crystal  symmetry  case  theory  remark  result  measured
ordered Hg0.5Zn0.5Se  I-42d  point defect V_Zn  r2SCAN+rVV10 with HSE06 band edges  -  zero-phonon line (ZPL) for electron capture at q = +2 0.62 eV; structural relaxation energy after a defect of charge +2 captures an electron 0.90 eV; avg. phonon energy (e⁻ capture at q = +2) 13 meV; lower bound to the Huang-Rhys S factor for electron capture at a centre in charge state +2 69.0; classical activation energy for non-radiative electron capture by a centre of charge +2 0.02 eV  -
Mn2ScInO6  R3  -  r2SCAN+U  -  mean atoms-in-molecules (AIM) basin volume for Mn 8.1 Å3; mean atoms-in-molecules (AIM) basin volume for Sc 8.5 Å3; mean atoms-in-molecules (AIM) basin volume for In 11.9 Å3; mean atoms-in-molecules (AIM) basin volume for O 12.5 Å3  -
Ca3Th2HfP6  C2/m  -  r2SCAN shifted to the HSE06 gap  -  refractive index at 589 nm normal to the ab plane 3.33; index of refraction along a at a wavelength of 589 nm 3.86; refractive index for 589 nm light polarised parallel to the b-axis 3.88  -
amorphous 51ZrO2·49PbO  -  -  r2SCAN+rVV10  a learned potential made the glass  volumetric mass density 6.69 g/cc  -
K2MoO2(PO4)  Fmm2  -  r2SCAN+U  -  ⟨q_Bader⟩(K) 0.87 e; ⟨q_Bader⟩(Mo) 2.58 e; ⟨q_Bader⟩(P) 3.87 e; ⟨q_Bader⟩(O) -1.37 e  -
rock-salt NaBr  Fm-3m  +1% uniaxial strain along [110]  PBEsol  -  atomic volume 26.0 A^3/atom  unstrained NaBr (Fm-3m): volume = 26.64 Å³/atom (diffraction)
HgBeTe2  P-4m2  -  r2SCAN and r2SCAN+rVV10  signs depend on the cell's orientation  linear electrooptic coefficient r51 (ionic term) 6.84 pm/V; linear electrooptic coefficient r13 (ionic term) -0.06 pm/V  -
TaWS4  Cmm2  -  r2SCAN+rVV10  -  reflectance (λ = 450 nm) 34 %; reflectance (λ = 550 nm) 30 %; reflectance (λ = 633 nm) 26 %; reflectance (λ = 650 nm) 25 %  -
Ba3HfF10  Cmcm  point defect V_F, site 8f at 0 0.4 0.04  HSE06  -  (1+/0) level relative to the valence band maximum 7.68 eV; (1+/0) level's depth below the conduction band minimum 1.27 eV; (0/1−) level relative to the valence band maximum 8.51 eV; (0/1−) level's depth below the conduction band minimum 0.45 eV  -
ScTiSnN  P-3m1  -  HSE06  -  min. optical phonon freq. at Γ (imag. as negative) 67.11 cm-1  -
TiNBr  R-3m  -0.75% biaxial strain in the (0001) plane  rev-vdW-DF2  -  atomic volume 16.0 A^3/atom  unstrained TiNBr (Pmmn): volume = 18.26 Å³/atom (diffraction)
HfPt2  I4/mmm  -  PET-OMat-S (machine-learned potential)  -  min. optical phonon freq. at Γ (imag. as negative) 86.73 cm-1  -
LuAgPb  P-62m  -  r2SCAN  -  absorption cross section per particle volume (C_abs/V) for a small sphere immersed in water, 400 to 700 nm 10 μm²/μm³; absorption cross section per particle volume (C_abs/V) for a small sphere immersed in water, 700 to 1350 nm 3.5 μm²/μm³  -
CoRu3Al4  I4/mmm  -  r2SCAN  -  atomic volume 12.9 A^3/atom  -
AgZnRhF6  P-31c  -  r2SCAN  -  hull distance 19 meV atom⁻¹; energy of cohesion 3.60 eV/atom; crystal density 5.13 g/cc  -
KIn2Sb2  C2/m  -  r2SCAN+rVV10  -  net spin moment 0.00 μB/atom  -
BaInSi  Imma  -  r2SCAN  -  Vzz(Ba) -4.04 ×10²¹ V/m²; EFG asymmetry parameter η at the Ba site 0.15; modulus of the barium nuclear quadrupole coupling e²Qq/h 23.1 MHz; highest-frequency Ba NQR line 11.6 MHz; Vzz(In) 6.42 ×10²¹ V/m²; EFG asymmetry parameter η at the In site 0.49  -
C11H16N4O2S  P-1  -  r2SCAN+rVV10 shifted to the HSE06 gap  -  refractive index n at 40° from [100] (λ = 589 nm) 1.59; 589 nm refractive index for polarization 46° off the c-axis 1.82; refractive index n for 589 nm light polarised nearly perpendicular to (010) 1.95  -
La2HfPt3Ge4  P-4m2  -  r2SCAN  -  density of electronic states at εF 0.38 per eV per atom  -
Ni5Ge3  Cmmm  -  r2SCAN  -  elastic stiffness constant C11 241 GPa; elastic stiffness constant C12 158 GPa; elastic stiffness constant C13 149 GPa; elastic stiffness constant C22 223 GPa; elastic stiffness constant C23 133 GPa; elastic stiffness constant C33 297 GPa  -
EuGa2O(BO3)2  C2  -  r2SCAN  -  occupation n_5d per Eu atom 0.7; Eu 5d-band center vs. EF (occupied states) -7.27 eV; occupation n_4f per Eu atom 7.0; occupation n_4s per Ga atom 0.5; Ga 4s-band center vs. EF (occupied states) -10.72 eV  -
Y3Co3Al  Cmcm  -  r2SCAN  -  net spin moment 0.39 μB/atom  -
AgGaSi2P4  I-4  -  r2SCAN  -  formation energy per atom -0.25 eV/atom  -
Zr8Ni3Ag  P4/mmm  -  r2SCAN  -  mean atoms-in-molecules (AIM) basin volume for Zr 18.3 Å3; mean atoms-in-molecules (AIM) basin volume for Ni 19.4 Å3; mean atoms-in-molecules (AIM) basin volume for Ag 23.9 Å3  -